monoclinic MnSiB [P2_1/m] was studied in r2SCAN, where its electric field gradient Vzz at Mn equals -7.07 ×10²¹ V/m², its Mn quadrupolar asymmetry parameter ηQ equals 0.88, its absolute value of eQV_zz/h at the manganese nucleus equals 56.4 MHz, its highest nuclear quadrupole resonance frequency of manganese equals 15.2 MHz, its electric field gradient Vzz at Si equals -5.38 ×10²¹ V/m² and its Si quadrupolar asymmetry parameter ηQ equals 0.76.
MgGa2Te4 [I422] was studied in HSE06, where its theoretical band gap equals 0.20 eV.
Mg2TaN3 [C2/m] was studied in r2SCAN, where its K0 equals 200 GPa.
tetragonal Cu2TaS4 [P-42m] was studied in r2SCAN+rVV10, where its plasma frequency equals 1.54 eV, its RMS Fermi velocity equals 2.19 ×10⁵ m/s, its ρ0λ product equals 48.6 ×10⁻¹⁶ Ω m², its ωp,min equals 1.43 eV, its largest principal plasma frequency equals 1.59 eV and its figure of merit ρλ along the optimal transport axis equals 47.7 ×10⁻¹⁶ Ω m².
Within HSE06, trigonal ZnTe [P-3m1] is found to have a theoretical min. direct gap of 1.75 eV, a theoretical energy gap including spin-orbit interaction of 1.43 eV and a theoretical smallest same-k valence-to-conduction gap with SOC of 1.43 eV. In the lab, ZnTe (F-43m) shows a band gap of 2.26 eV and a band gap of 2.26 eV (298 K).
monoclinic Rb3MoBr6 [P2_1/c] was studied in r2SCAN+U+rVV10, where its hull distance equals 14 meV per atom and its volumetric mass density equals 3.87 g/cm3.
Within LDA, HfNbSe2Te2 [P3m1] is found to have a volume per atom of 23.9 A^3/atom.
Within r2SCAN, tetragonal SrCa2YPt [P4/mmm] is found to have a volume per atom of 36.3 A^3/atom.
Within DD-r2SCANH, trigonal K3ClBr2 [P-3m1] is found to have a theoretical min. direct gap of 7.634 eV.
Within r2SCAN, monoclinic K4P2S6·4H2O [P2_1/c] (remark: without LO-TO splitting) is found to have a highest optical phonon frequency at Γ of 3599 cm-1.
Within r2SCAN, monoclinic Pd2PtAu2 [C2/m] is found to have a dNN(Pd–Au) of 2.74 angstrom and a dNN(Pd–Pt) of 2.76 angstrom.
epsilon-Co3N was studied in MS1, where its net magnetic moment μ equals 0.79 μ_B/atom.
Within r2SCAN, a (111) slab of B2 CaPd (half a plane of Ca termination above Pd) is found to have a vertical relaxation of surface calcium (negative towards the centre of the slab) of 0.00 angstrom.
Within r2SCAN+rVV10, F-43m CdS(111)A on R-3m Bi2Se3(0001) is found to have a work of separation (WoS) of 0.376 J m-2, a shortest distance across the interface of 2.98 angstrom and an interfacial dipole energy of 0.397 eV.
trigonal Al3P2As [P3m1] was studied in PBEsol, where its E_form equals -0.52 eV per atom.
Within r2SCAN, Gd3MgPdCd2Ga2 [Amm2] is found to have a worst-axis resistivity scaling figure of merit ρ0 × λ of 32.6 ×10⁻¹⁶ Ω m² and a spin polarization of the current of -15 %.